Computed values

With r2SCAN+rVV10, we obtain for ZnH₆S₄O₁₆ (P2₁/c) a Bader partial charge averaged over Zn sites of 1.54 e, a Bader partial charge averaged over H sites of 0.68 e, a Bader partial charge averaged over S sites of 4.08 e and a Bader partial charge averaged over O sites of -1.37 e.
With r2SCAN + spin-orbit coupling, we obtain for holes in BiAlS3 (P21/c) a thermoelectric power (TEP) at 900 K with doping of 1e+18 per cubic centimetre of 770 μV/K, a thermoelectric power (TEP) at 900 K with doping of 1e+19 per cubic centimetre of 572 μV/K, a thermoelectric power (TEP) at 900 K with doping of 1e+20 per cubic centimetre of 374 μV/K and a thermoelectric power (TEP) at 900 K with doping of 1e+21 per cubic centimetre of 185 μV/K.
Calculations on Pm-3m FeCo(110) on Pn-3m SiC2N4(110) with r2SCAN+rVV10 (remark: this method failed a lab check: work of separation) yield a work of interfacial separation of 0.978 J/m².
With r2SCAN+rVV10, we obtain for GdRbS₂ (R3̄m) an E_hull of 0.0 meV atom⁻¹, a cohesive energy of the solid of 4.96 eV per atom and a calculated density of 4.62 g/cc.
With DFT (r2SCAN), we obtain for Y₄GeS₃ (I4/mmm) an occupied S 3p band center relative to the Fermi level of -5.27 eV.
Calculations on CuAgSr₂ (R3m) with rSCAN (remark: doubtful: it includes the strain energy of another functional's geometry) yield a ΔEf of -0.1 eV per atom.
With DFT (r2SCAN), we obtain for cubic elpasolite EuNaCs₂F₆ an E_VBM − E_VBM(opposite spin) of 1.89 eV.
Calculations on the (0001) surface of Zr6RhBi2 (P-62m) (ending in Zr3Rh over Zr3Bi2 and, on the other side, ending in Zr3Bi2 over Zr3Rh) with DFT (r2SCAN) yield an averaged surface energy E_surf of 1.60 J/m² and an average of the principal surface stresses (mean of both faces, tension positive) of 0.8 N/m.
With DFT (r2SCAN), we obtain for Pt₃NiY₂Si₄ (P4̄m2) an average volume of yttrium atoms by Bader partitioning of 14.7 Å³, an average volume of nickel atoms by Bader partitioning of 14.1 Å³, an average volume of platinum atoms by Bader partitioning of 24.9 Å³ and an average volume of silicon atoms by Bader partitioning of 12.1 Å³.
With DFT (r2SCAN), we obtain for Y2HfN3 (I4/mmm) a theoretical energy gap including spin-orbit interaction of 0.00 eV.
Calculations on RbCd₃C₄O₁₂ (R32) with DFT (r2SCAN) yield a C–O nearest-neighbor distance of 1.27 Å, a Cd–O nearest-neighbor distance of 2.22 Å and a Rb–O nearest-neighbor distance of 2.76 Å.
Calculations on Sc₄Y₃ (C2/m) with DFT (r2SCAN) yield a density of states at the Fermi level of 1.07 per eV per atom.
With r2SCAN+rVV10, we obtain for VKBr₂F₄ (C2/m) an E_hull of 100 meV atom⁻¹, a cohesive energy of the solid of 3.95 eV per atom and a calculated density of 3.45 g/cc.
With DFT (r2SCAN), we obtain for ordered Na₀.₅Li₁.₅Si₃ (Pnma) a √⟨u²⟩ per Cartesian component for Na at 0 K of 0.075 Å, a √⟨u²⟩ per Cartesian component for Li at 0 K of 0.098 Å and a √⟨u²⟩ per Cartesian component for Si at 0 K of 0.052 Å.
With DFT (r2SCAN), we obtain for Ir₃RhCa₂Si₄ (P4̄m2) a bulk modulus B0 of 160 GPa.
With DFT (r2SCAN), we obtain for Ga₂Pd₂Mg (P4/mbm) a G of 47.3 GPa, an E-modulus of 126 GPa, a negative ratio of transverse to axial strain of 0.33, a calculated density of 7.90 g/cc, a bulk modulus of elasticity of 125 GPa and a universal elastic anisotropy index of 0.24.
Calculations on Ca₆SbAs₂I₃ (C2/m) with r2SCAN+rVV10 yield an average volume of calcium atoms by Bader partitioning of 15.2 Å³, an average volume of antimony atoms by Bader partitioning of 51.3 Å³, an average volume of arsenic atoms by Bader partitioning of 43.7 Å³ and an average volume of iodine atoms by Bader partitioning of 50.1 Å³.
With r2SCAN + spin-orbit coupling, we obtain for hole carriers in SbO₅P (C2/c) a (S²σ/τ)_max at T = 300 K of 14 ×10¹⁰ W/(m K² s), a (S²σ/τ)_max at T = 600 K of 19 ×10¹⁰ W/(m K² s) and a (S²σ/τ)_max at T = 900 K of 21 ×10¹⁰ W/(m K² s).
With r2SCAN with HSE06 band edges, we obtain for a S-site vacancy in InHg₂CuS₄ (Pmn2₁) (2a site (0, 0.16, 0.65), most favorable growth conditions for the defect) (remark: further charges may be stable) a formation energy ΔEf with the Fermi level at the center of the bandgap of 1.16 eV.
Calculations on spinel Fe₂MnO₄ with DFT (HSE06) yield a bandgap of the HSE06 calculation used as input to G0W0 of 1.62 eV.
With DFT (r2SCAN), we obtain for InAu₄Cu₄ (I4/m) a principal component of the electric field gradient at the copper site of 2.30 ×10²¹ V/m², an electric field gradient asymmetry η at the copper nucleus of 0.07, a magnitude of CQ(Cu) of 12.3 MHz, a highest NQR transition frequency for Cu of 6.13 MHz, a principal component of the electric field gradient at the indium site of -3.40 ×10²¹ V/m² and an electric field gradient asymmetry η at the indium nucleus of 0.00.
With r2SCAN+D3(BJ), we obtain for TiMoSSe3 (P3m1) (+1.6% biaxial strain in the (0001) plane) a volume of 21 Å3/atom.
Calculations on VIn₂Br₅ (Fmm2) with r2SCAN+U+rVV10 yield an E_hull of 180 meV atom⁻¹ and a calculated density of 4.08 g/cc.
Calculations on In on the Ga site next to a N-site vacancy in GaN with hybrid DFT (HSE06) (remark: at or just beyond a band edge in HSE06) yield a trap level Et − Ev (0/-) of 3.26 eV and a trap depth Ec − Et (0/-) of -0.06 eV.
With PET-OMAD-S (machine-learned potential), we obtain for NbTaSi₂P₂ (P4mm) a frequency of the lowest Γ-point optical mode (negative values denote imaginary frequencies) of 130.4 1/cm.
Calculations on AlV₂N (P6₃/mmc) with DFT (r2SCAN) yield a σ_abs/V for a small spherical nanoparticle in water at λ = 400–700 nm of 12 μm²/μm³ and a σ_abs/V for a small spherical nanoparticle in water at λ = 700–1350 nm of 5.2 μm²/μm³.
With DFT (r2SCAN), we obtain for Be₄B (P4/nmm) a G of 160 GPa, an E-modulus of 348 GPa, a negative ratio of transverse to axial strain of 0.09, a calculated density of 1.98 g/cc, a bulk modulus of elasticity of 141 GPa and a universal elastic anisotropy index of 0.21. In experiments on Be4B (P4/nmm), the shear modulus is 135 GPa (ceramic, contains BeO and BeB2 impurities, some porosity), the Poisson's ratio is 0.094 (ceramic, 1.5% voids), the density is 2.1 g/cm³ (pycnometry) and the bulk modulus is 123 GPa (298 K, adiabatic).
With rev-vdW-DF2, we obtain for 4Hb-TaS₂ (ε_[11̄00] = +3%, uniaxial) a volume of 19 Å3/atom. As measured, unstrained TaS2 (Fmm2) has a volume of 35.06 Å³/atom (diffraction).
With DFT-PBEsol, we obtain for L12 Ni3Pd (Pm-3m) a frequency of the lowest Γ-point optical mode (negative values denote imaginary frequencies) of 170.9 1/cm.
With DFT (r2SCAN), we obtain for Ga₂AuPd (P2₁/m) a density of states at the Fermi level of 0.28 per eV per atom.
Calculations on ordered Ge₀.₅Si₀.₅ (Pmma) with DFT (r2SCAN) yield a Ge phonon band center of 193 1/cm and a Si phonon band center of 333 1/cm.
With DFT (r2SCAN), we obtain for Au₂Ag₂Pd₅ (P1̄) a free-carrier plasma frequency of 4.40 eV, a Fermi-surface rms average of vF of 4.05 ×10⁵ m/s, a ρλ of 13.7 ×10⁻¹⁶ Ω m², a ħω_p,min of 3.81 eV, a largest principal plasma frequency of 4.86 eV and an electrical resistivity times electron mean free path (ρ·λ) for transport along the best axis of 11.7 ×10⁻¹⁶ Ω m².